Calculated properties

| Crystal | Symmetry | System | Functional | Remark | Result | experimental value |
|---|---|---|---|---|---|---|
| triclinic Sn2CeRbBr8 | P-1 | - | HSE06 | - | calculated electronic band gap 3.68 eV | - |
| orthorhombic Ca4CN4 | Pnma | - | r²SCAN | without LO-TO splitting | maximum zone-center phonon frequency (no LO-TO splitting) 2051 cm^-1 | highest zone-centre phonon 1986 cm⁻¹ (powder, IR absorption) |
| orthorhombic ordered ScP0.25As0.75 | Cmmm | - | PET-OMat-S (machine-learned potential) | without LO-TO splitting | maximum zone-center phonon frequency (no LO-TO splitting) 287 cm^-1 | - |
| glassy Zn20Sn20O60 | - | native O interstitial (O(i)), mean over sites | HSE06 | this method missed its lab check; a learned potential made the glass | Et − EV, vertical transition -2 → -1 0.31 eV; vertical CTL (-2 → -1) depth from the CBM 2.17 eV | - |
| triclinic FeP3 | P-1 | - | r²SCAN shifted to the HSE06 gap | - | refractive index n at 33° from [100] (λ = 589 nm) 4.11; principal index of refraction at λ = 589 nm with vibration direction 18° from c 4.38; principal refractive index at 589 nm (37° from b) 4.41 | - |
| La2CuFeO6 | R-3 | - | HSE06 | - | electronic contribution to the dielectric constant 8.19; refraction index 2.86; linear birefringence 0.079; electronic zero-frequency reflectivity R(0) 0.232; αe 19.9 Å³ per formula unit | - |
| tetragonal ordered Zr0.25Ti0.75Ni3 | P4/mmm | - | r²SCAN | - | real relative permittivity (n² − k²) at 633 nm 0.05; imaginary part of the relative permittivity at 633 nm 58 | - |
| V2O3 | P-1 | - | r²SCAN+U | - | first moment of the normalized vanadium partial phonon density of states 284 cm^-1; first moment of the normalized oxygen partial phonon density of states 451 cm^-1 | - |
| rhombohedral W2Ba3O9 | R-3c | Ba-site Sc (Sc(Ba)), 1 in 6 | HSE06 | - | calculated maximum bandgap in the neighbourhood of the Fermi energy 3.992 eV; calculated energy of the lowest unoccupied state relative to the highest occupied state 0.882 eV; M_tot per cell 1 μ_B; largest on-site spin moment 0.206 μ_B | - |
| tetragonal Pd3La2P4 | P-4m2 | - | r²SCAN | - | absorptive part ε2 of the interband dielectric function averaged from 800 to 2500 nm 17 | - |
| cubic AuLaSrGe | F-43m | - | r²SCAN | - | DOS(EF) (with SOC) 0.06 per eV per atom | - |
| cubic NbU3Rb4O12 | Im-3m | - | r²SCAN+U | - | energy above the hull (EAH) 27 meV atom⁻¹; density ρ 7.18 g/cc | - |
| orthorhombic GaCu2Mg2 | Immm | - | r²SCAN | - | average Mg Bader charge 1.55 e; average Cu Bader charge -1.21 e; average Ga Bader charge -0.68 e | - |
| tetragonal Pd2Mg2La | I4/mmm | - | r²SCAN | - | EFG tensor eigenvalue Vzz for La 6.24 ×10²¹ V/m²; (Vxx − Vyy)/Vzz at the La site 0.00; magnitude of e²qQ/h at the La site 31.1 MHz; La NQR frequency ν_NQR (highest line) 6.66 MHz; EFG tensor eigenvalue Vzz for Mg -0.14 ×10²¹ V/m²; (Vxx − Vyy)/Vzz at the Mg site 0.00 | - |
| theta-Al2O3 | - | complex of Al-site Hf and Al-site Hf (Hf(Al)–Hf(Al)) | r²SCAN | - | E_bind (energy cost of separating the pair) for Hf(Al)^{+} + Hf(Al)^{+} -> (Hf(Al)–Hf(Al))^{2+} -0.38 eV; E_bind (energy cost of separating the pair) for Hf(Al)^{0} + Hf(Al)^{+} -> (Hf(Al)–Hf(Al))^{+} 0.52 eV; E_bind (energy cost of separating the pair) for Hf(Al)^{0} + Hf(Al)^{0} -> (Hf(Al)–Hf(Al))^{0} 0.90 eV | - |
| tetragonal CoZrSi | P4/nmm | Si-site Al (Al(Si)), 1 in 8 | LDA | - | near-Fermi-level density of states (DOS, window half-width ≈ 0.4 eV) 0.748 states/eV per atom | - |